First-principles data

Calculations on B2 TiCo (#221) with r²SCAN yield a B_0 of 160 GPa. As measured, it has a bulk modulus of 154 GPa.